First-principles data

With PBEsol, we obtain for Cl2KRb in #166 a volume per atom of 32.7 Å³/atom.
With r2SCAN, we obtain for InNa5S4 in #11 a formation energy per atom of -1.23 eV atom⁻¹.
With r²SCAN with HSE06 band edges, we obtain for CuSe2 deposited on BAs(001) (remark: this method failed its lab check) an electron injection barrier of 1.42 eV and a hole injection barrier of 0.34 eV.
Calculations on a dilute Ga solute in BaIr2Si2 in P21/c with r2SCAN (remark: it replaces Si; with a chemical potential of -1.85 eV for the replaced atom) yield a solution enthalpy referenced to the pure solute element of -1.08 eV.
Calculations on a 2D sheet of I3NbTe in #13 (2-layer-thick film) with rev-vdW-DF2 yield a surface electron affinity of 4.76 eV.
With r2SCAN, we obtain for a (01-11)-oriented surface of Al2C2Sr in #164 a VBM depth below vacuum of 2.87 eV.
With r2SCAN, we obtain for CaGeSe2 in Pm a bulk modulus of 41 GPa.
Calculations on aluminogermanate sodalite Al3Ge3ILi4O12 with r2SCAN (remark: signs depend on the cell's orientation) yield an EO coefficient r41 of -0.72 pm/V.
With r2SCAN, we obtain for Cs6O6Po in #148 a theoretical E_gap of 1.78 eV.
Calculations on LaPt4Al6 in P-6m2 with r2SCAN yield a V_zz(La) of -10.4 ×10²¹ V/m², a La quadrupolar asymmetry parameter η_Q of 0.00, a La quadrupolar coupling constant C_Q (absolute value) of 52.0 MHz and a highest-frequency La NQR line of 11.1 MHz.
Calculations on Li3AgBr4 in Pmn21 with r²SCAN+rVV10 yield a formation energy per atom of -1.38 eV atom⁻¹.
With r2SCAN, we obtain for Ga4O9Sr3 in #2 a Raman shift Δν̃ of the most intense peak of 649 cm-1, a strongest Raman peak area as % of total spectral area of 7, a scattering efficiency of the strongest Raman line of 15 ×10⁻⁹ per cm per sr, a Raman efficiency summed over all modes of 220 ×10⁻⁹ per cm per sr and a Tr(ε_∞)/3 of 3.12.
With r²SCAN+U, we obtain for BiUTiO6 in P-31c a Bi 6s orbital occupancy per atom of 1.9, a bismuth 6s band centre (filled states only, valence band top at zero) of -8.90 eV, a Bi 6p orbital occupancy per atom of 1.2, a bismuth 6p band centre (filled states only, valence band top at zero) of -4.73 eV, a U 6d orbital occupancy per atom of 1.5 and a uranium 6d band centre (filled states only, valence band top at zero) of -4.33 eV.
With WC, we obtain for Ag3AlGaPt in #6 (remark: doubtful: it includes the strain energy of another functional's geometry) an enthalpy of mixing ΔH_mix from the Pmc21 end members Ag4AlGa and Pt4AlGa of -41.05 meV atom⁻¹.
With HSEsol, we obtain for AlIn3P4 in #215 a total (electronic + ionic) dielectric constant of 11.2.
With r²SCAN+rVV10, we obtain for NaCSO3Cl3·H2O in #14 a monolayer thickness between outermost atomic centers of 9.89 angstrom, a layer-to-layer distance in the crystal of 11.88 angstrom and a closest atomic contact between neighboring layers of 3.51 angstrom.
With HSE06, we obtain for the neutral O vacancy (site 1 of 9) in AlGaO3 in #8 (30-atom host supercell) a theoretical largest energy gap near the Fermi level of 4.022 eV and a theoretical occupied-unoccupied gap of 4.022 eV. As measured, AlGaO3 (alloy, R-3c) has a band gap of 6.45 eV (film, XPS energy-loss onset).
With r²SCAN+rVV10 with HSE06 band edges, we obtain for Cr substituting for Ga in ClGaTe in #58 a number of unpaired electrons in the +1 charge state of 2, a number of unpaired electrons in the 0 charge state of 3, a number of unpaired electrons in the -1 charge state of 4 and a number of unpaired electrons in the -3 charge state of 4.
Calculations on tetragonal O3W in #130 with r2SCAN yield an electron density-of-states effective mass of 1.5 m₀, a conduction band effective density of states N_c at 300 K of 4.6e+19 cm⁻³, an energy separation to the next conduction band of 0.00 eV, a hole mass of 2.5 m₀, a density of states effective mass of holes of 12 m₀ and an effective density of states in the valence band at 300 K of 1e+21 cm⁻³.
Calculations on Ba6InSn2 in #71 with r2SCAN yield a formation energy per atom of -0.56 eV atom⁻¹.
Calculations on a (001)-oriented surface of SiSn in #95 (8.9 Å slab, dangling bonds saturated with H) with HSE06 yield a VBM depth below vacuum of 5.29 eV.
With r²SCAN with HSE06 band edges, we obtain for a N antisite on the Al site in Al3N4Y in #8 (2a site at x = 0.75, y = 0, z = 0.41, growth conditions giving the lowest defect formation energy) (remark: further charges may be stable) a formation energy with the Fermi level at midgap of 5.55 eV.
With PBEsol+DMFT, we obtain for Ni2Se3 in #148 a largest long-lived d-shell local moment in the paramagnetic state of 0.151 μB, a maximum equal-time d-shell moment of 1.088 μB and a mass enhancement factor of 1.245.
Calculations on Co2IrLa8 in #12 with r2SCAN yield a magnitude of the Co spin magnetic moment with spin-orbit coupling of 0.37 μB.
With r²SCAN+U, we obtain for ClFe3Na2O14P4Rb in #15 a convex hull distance ΔE_hull of 0.0 meV atom⁻¹ and a theoretical density of 3.49 g cm⁻³.
With r2SCAN, we obtain for FeNb6Pd in #139 a V_zz(Fe) of -3.47 ×10²¹ V/m² and a Fe quadrupolar asymmetry parameter η_Q of 0.00.
Calculations on Ge2MnO6 in #15 with r²SCAN+U yield a Neel temperature of 17 K, a mean-field critical temperature of 34 K, a Curie–Weiss temperature of -2.9 K, a spin-wave bandwidth of 8.4 meV, a maximum spin-wave velocity of 1.9 km s⁻¹ and a magnon velocity (minimum) of 0.85 km s⁻¹.
Calculations on IrSi3 in #186 with r2SCAN yield a volume per atom of 15.5 Å³/atom. When it is measured, the volume is 13.57 Å³/atom (diffraction).
With PBEsol, we obtain for CsZnBiF6 in P312 (-1.5% biaxial strain in the (10-10) plane, other dimensions held) a softest optical mode frequency at q = 0 (negative if unstable) of -46.91 cm-1, a one-third of the trace of the high-frequency dielectric tensor of 2.365 and a direction-averaged n(0) of 1.538.
Calculations on CdP16Zn7 in #5 with r²SCAN+rVV10 yield a formation energy per atom of -0.29 eV atom⁻¹.
Calculations on Cu6P5Sr2 in #139 with r2SCAN yield an electronic density of states at the Fermi level N(E_F) of 0.19 per eV per atom.
Calculations on a (100)-oriented surface of MnSnTe4Tl2 in #121 (12.6 Å thick film) with PBEsol+DMFT (remark: not the ground state) yield a theoretical E_gap of 1.07 eV.